{"compound": "SnHfBa2O6", "space_group": "P4/mmm", "method": "HSE06", "E_form [eV per atom]": -2.87}
{"compound": "InYN2", "space_group": "P4/mmm", "method": "RPBE", "lowest ω_opt(Γ) (< 0 if imaginary) [1/cm]": 115.0}
{"compound": "GaAlN2", "space_group": "P3m1", "method": "LDA", "volume [Å³ per atom]": 10.7}
{"compound": "BeLiH3", "space_group": "R-3", "method": "DD-RSH-CAM", "calculated bandgap difference (lowest direct − fundamental, DD-RSH-CAM) [eV]": 0.09}
{"compound": "rock-salt PbTe", "space_group": "Fm-3m", "experiment": "Poisson's ratio = 0.28 (300 K, from measured sound speeds, ultrasonic pulse-echo), longitudinal speed of sound = 2900 m/s, or 2.9 km/s (NaCl type), transverse speed of sound = 1610 m/s, or 1.61 km/s (rock-salt, ultrasonic), Debye temperature = 168 K (rocksalt, single crystal, calorimetric, thermal relaxation calorimetry)", "method": "PBEsol", "Poisson's ratio (Voigt–Reuss–Hill average)": 0.247, "polycrystalline longitudinal sound velocity [km s⁻¹]": 3.132, "vt (polycrystal) [km s⁻¹]": 1.814, "Debye temperature ΘD from the average sound velocity [K]": 186.1}
{"compound": "Pt2GeSi", "space_group": "P4/mmm", "system": "on the lattice of Ru2GeSi", "method": "PBEsol", "lowest ω_opt(Γ) (< 0 if imaginary) [1/cm]": 87.97, "ρph(300 K) in the ab plane [μΩ·cm]": 11.49, "phonon-induced electrical resistivity in the c direction at 300 K [μΩ·cm]": 11.82, "total EPC strength λ": 0.597, "mean free path of electrons at 300 K [nm]": 8.512}
{"compound": "BaPbC2O6", "space_group": "Pmm2", "method": "r2SCAN", "calculated band gap Eg [eV]": 3.54}
{"compound": "InLiI", "space_group": "Cmcm", "method": "r2SCAN+rVV10, from the optical spectrum", "intraband plasma frequency [eV]": 5.07}
{"compound": "Ti2O3(OH)2·2H2O", "space_group": "Cm", "method": "the Bethe-Salpeter equation (on r2SCAN's bands)", "BSE binding energy of the lowest singlet exciton [eV]": 1.099, "E(first bright exciton) − E(S1) [meV]": 0.000, "energy of the first non-dark singlet exciton relative to the lowest singlet [meV]": 0.000, "total oscillator strength of the lowest bright exciton [per nm³]": 1.77, "lowest bright exciton oscillator strength for optimally polarised light [per nm³]": 5.3, "ΔEST [meV]": 322.5}
{"compound": "NbRuRhGa", "space_group": "P4mm", "method": "PET-OMat-S (machine-learned potential)", "lowest ω_opt(Γ) (< 0 if imaginary) [1/cm]": 111.1}
{"compound": "TlMgLu", "space_group": "F-43m", "method": "r2SCAN", "volume [Å³ per atom]": 27.3}
{"compound": "LiMnF4", "space_group": "P2/c", "method": "r2SCAN+rVV10", "maximum local magnetic moment [μ_B]": 3.21, "saturation magnetization [T]": 0.00, "energy of the lowest non-ferromagnetic order relative to the ferromagnetic state [meV per magnetic atom]": -1}
{"compound": "CaFCl", "space_group": "P63/mmc", "method": "PBE+D3", "calculated direct band gap [eV]": 5.546}
{"compound": "Cu(AsF6)F", "space_group": "Imma", "method": "r2SCAN", "maximal altermagnetic spin-splitting energy [eV]": 0.04, "average AM spin splitting [eV]": 0.005, "E(lowest non-altermagnetic order) − E(lowest altermagnetic order) [meV per magnetic atom]": 0.0}
{"compound": "TaWCSi", "space_group": "Pmm2", "method": "r2SCAN", "volume [Å³ per atom]": 13.6}
{"compound": "InGa3Al2N6", "space_group": "Pm", "method": "r2SCANh", "calculated largest spacing between adjacent energy levels near the Fermi level [eV]": 2.606, "calculated electronic gap between occupied and empty levels [eV]": 2.606}
{"compound": "Ba(IO3)2", "space_group": "R3", "method": "HSE06", "calculated band gap Eg [eV]": 4.40}
{"compound": "TiZnMgO4", "space_group": "Imma", "method": "r2SCAN", "net spin moment [μ_B/atom]": 0.00}
{"compound": "anti-K2NiF4-type Ca4As2O", "method": "r2SCAN+rVV10", "ρ [g/cc]": 3.46, "crystal binding energy relative to isolated atoms [eV per atom]": 4.53}
{"compound": "K2Te", "space_group": "Fm-3m", "method": "HSE06", "calculated direct band gap [eV]": 2.976}
{"compound": "calcite-type zinc carbonate", "method": "PET-OMAD-S (machine-learned potential)", "arithmetic mean of the Voigt and Reuss shear moduli [GPa]": 58.07, "polycrystalline Young's modulus (Hill) [GPa]": 151.1, "elastic constant C11 [GPa]": 257.5, "elastic constant C12 [GPa]": 106.8, "elastic constant C13 [GPa]": 72.71, "elastic constant C33 [GPa]": 163.1}
{"compound": "MgO2", "space_group": "Pa-3", "experiment": "MgO2 (Pa-3): optical gap = 4.41 eV (nanostructure, UV-Vis absorption)", "method": "HSE06", "calculated band gap Eg [eV]": 6.35}
{"compound": "PtPd2H2", "space_group": "P-3m1", "method": "r2SCAN", "E_form [eV per atom]": -0.05}
{"compound": "InZr2H2", "space_group": "I4/mmm", "method": "phonons alone in r2SCAN, at 300 K", "mean free path of conduction electrons at 300 K with the r2SCAN meta-GGA [nm]": 3.6}